Calculated properties

According to r2SCAN, KAgIrF6 [P312, #149] has an energy above hull of 24 meV/atom, a cohesive energy of 3.72 eV/atom, a density of 4.74 g/cm³ and a formation energy with spin-orbit coupling of -1.960 eV/atom.

According to r2SCAN, Pr3Si2S8I [C2/c, #15] has a mean on site force constant (Pr) of 105 N/m, a mean on site force constant (Si) of 322 N/m, a mean on site force constant (S) of 146 N/m and a mean on site force constant (I) of 45 N/m.

According to r²SCAN, from the Fermi surface, CrB-type NbB [Cmcm] has a mean plasma frequency of 4.91 eV.

At the AM05 level, nickel orthosilicate (Ni2SiO4) [Fd-3m, #227] shows a bulk modulus of 216 GPa. Experiment gives it a bulk modulus of 227 GPa (spinel, single crystal, static compression XRD).

At the r²SCAN+U level, vanadium dioxide(B) [C2/m, #12] shows an interband ε2 (3 eV) of 2.3 and an interband ε2 (5 eV) of 5.9.

At the r2SCAN level, TiV2W5 [I4/mmm, #139] shows an interband ε2 (0.5 eV) of 52, an interband ε2 (0.75 eV) of 29, an interband ε2 (1 eV) of 24, an interband ε2 (1.25 eV) of 24, an interband ε2 (1.5 eV) of 25 and an interband ε2 (2 eV) of 24.

At the r²SCAN+rVV10 level, Na3Sr2EuBiSb2 [Amm2, #38] shows a net magnetic moment of 0.78 μB/atom.

According to r2SCAN, YIr2Al4 [Pnma, #62] has a mean Bader basin volume (Y) of 14.8 Å³, a mean Bader basin volume (Ir) of 35.4 Å³ and a mean Bader basin volume (Al) of 8.5 Å³.

At the r2SCAN level, La2Pd2Pb [P4/mbm, #127] shows an elastic constant (C11) of 110 GPa, an elastic constant (C12) of 56.0 GPa, an elastic constant (C13) of 61.2 GPa, an elastic constant (C33) of 108 GPa, an elastic constant (C44) of 31.3 GPa and an elastic constant (C66) of 31.9 GPa.

According to r²SCAN+SOC, half-Heusler magnesium silver antimonide (remark: The undoped crystal's own electrons and holes change the coefficient by 10 μV/K or more up to 10²¹ per cm³ at 300 K, up to 10²¹ at 600 K and up to 10²¹ at 900 K, and the second set's often at heavier doping and lower temperature too. Those values hang on the overlap, and on giving electrons and holes the same relaxation time. r2SCAN can close a real gap. HSE06 gives these bands no gap) has a undoped Seebeck coefficient (300 K) of 0 μV/K, a undoped Seebeck coefficient (600 K) of 0 μV/K and a undoped Seebeck coefficient (900 K) of 0 μV/K.

At the r²SCAN with HSE06 band edges level, the Bi_Lu defect in LuBi(BO3)2 [R-3, #148] (in the growth that favours it most) (remark: further charges may be stable) shows a formation energy with Fermi level at valence band top (charge 0) of 0.08 eV, a formation energy with Fermi level at valence band top (charge -1) of 4.54 eV, a formation energy with Fermi level at valence band top (charge -2) of 7.81 eV, a formation energy with Fermi level at valence band top (charge -3) of 11.82 eV and a formation energy with Fermi level at valence band top (charge -4) of 15.43 eV.

According to r2SCAN, Hg2(HF2)F4 [C2/m, #12] has a colour CIELAB (L*) of 55, a colour CIELAB (a*) of 9, a colour CIELAB (b*) of 30 and a colour CIELAB (C*) of 31.

At the r2SCAN level, Sr3Ga2O6 [R3, #146] shows a volume of 16.3 Å³/atom.

According to r2SCAN, RuNbO4 [C2/m] (no spin) has a density of 6.43 g/cm³, a cohesive energy of 6.04 eV/atom and a states at Fermi level of 0.561 per eV per atom.

According to HSE06, nickel tungstate (NiWO4) [C2/m, #12] has a calculated least direct gap of 4.85 eV and a calculated band gap with spin-orbit coupling of 4.66 eV. Experiment gives NiWO4 (P2/c) a smallest direct gap of 3.0 eV (nanostructure, UV-Vis-NIR absorbance). Experiment gives NiWO4 (monoclinic wolframite, P2/c) a band gap of 3.0 eV (powder, 300 K, optical absorption).

According to r2SCAN, TaCo4Ga3 [R-3m, #166] has a formation energy of -0.24 eV/atom.

According to r²SCAN+DMFT at 600 K with a fixed double counting, Mn2CoB2 [Cmmm, #65] has a magnetic ions' share of the states at the poorer edge of the gap by DMFT, taken as 0 if there is no gap or a wide band sets it of 0.00 %.

According to r²SCAN with HSE06 band edges, the V_Zn defect in ordered Cd0.2Zn0.8Se [R3m, #160] (site 3a at 0 0 0.4) (remark: further charges may be stable) has a transition level above valence band (-1/-2) of 0.75 eV and a transition level below conduction band (-1/-2) of 1.15 eV.

At the r²SCAN with HSE06 band edges level, Mn on Li's site in Li3NbO4 [P2/c] (site 2f at 0.5 0.87 0.25) (remark: further charges may be stable) shows a zero phonon line (electron capture at charge +3) of 2.96 eV, a relaxation energy (electron capture at charge +3) of 1.34 eV, a mean phonon energy (electron capture at charge +3) of 61 meV, a lower bound on the Huang Rhys factor (electron capture at charge +3) of 21.8, a classical barrier to nonradiative capture (electron capture at charge +3) of 0.49 eV and an emission peak if radiative (electron capture at charge +3) of 1.62 eV.

At the BEEF-vdW level, SrAuPb2Ge [I4mm] shows a density of states within about 0.2 eV of the Fermi level of 0.543 states/eV per atom.

At the HSE12s level, Hf2ZrCN2 [P3m1, #156] (+3% uniaxial strain along [11-20], other dimensions held) shows a density of states within about 0.2 eV of the Fermi level of 0.231 states/eV per atom, an energy relative to the unstrained cell of 16.63 meV/atom and a uniaxial stress, positive in tension of 14.02 GPa.

According to r2SCAN, La6In5Al [Immm, #71] has a mean Bader basin volume (La) of 26.3 Å³, a mean Bader basin volume (In) of 35.0 Å³ and a mean Bader basin volume (Al) of 32.9 Å³.

At the PET-OMat-S (machine-learned potential) level, carbon diselenide (CSe2) [Pa-3, #205] (remark: doubtful: it includes the strain energy of another functional's geometry) shows a formation energy of 1.54 eV/atom.

According to r²SCAN with HSE06 band edges, Ni on Ga2AsP (001) (remark: this method failed a lab check: a barrier's change between two contacts on one III–V crystal; this method failed a lab check: a barrier's change between two nitrides or other such compounds on Si or Ge) has an electron barrier of 1.09 eV and a hole barrier of 0.72 eV.

At the r²SCAN+rVV10 level, SrMnGe [P4/nmm, #129] (remark: may be too low, without LO-TO splitting) shows a highest phonon frequency of 219 cm-1.

According to r2SCAN, Mg4AuIn [Pmmm, #47] has a width of hyperbolic range of 0.00 eV and a mean interband ε2 from 800 to 2500 nm of 26.

According to LDA, MnFe5Ga4 [P4/mmm] (+2.25% shear strain between [100] and [001]) has a density of states within about 0.2 eV of the Fermi level of 1.220 states/eV per atom, a spin polarisation near the Fermi level of -17.01 % and a largest spin moment on one atom of 1.891 μB.

According to r²SCAN+rVV10, KCeGeSe4 [P21, #4] has an elastic constant (C46) of 0.2 GPa.

According to r²SCAN+U, K2FeNp3O12 [P-1, #2] has a magnetisation of 0.26 T.

At the r²SCAN+rVV10 level, OsCl2F3 [P-1, #2] shows a hole mass (at 5° from c) of 5.6 m_e, a hole mass (at 15° from the normal to the bc plane) of 13 m_e and a hole mass (at 14° from the normal to the ac plane) of 33 m_e.

According to r²SCAN with HSE06 band edges, the Ni_Ca defect in CaAg2O4 [I41/a, #88] has a transition level above valence band (+2/+1) of 0.59 eV, a transition level below conduction band (+2/+1) of 1.89 eV, a transition level above valence band (+1/0) of 1.10 eV and a transition level below conduction band (+1/0) of 1.38 eV.

According to HSE06, Sr3GeO [Imma, #74] has a calculated least direct gap of 0.59 eV and a calculated band gap with spin-orbit coupling of 0.56 eV.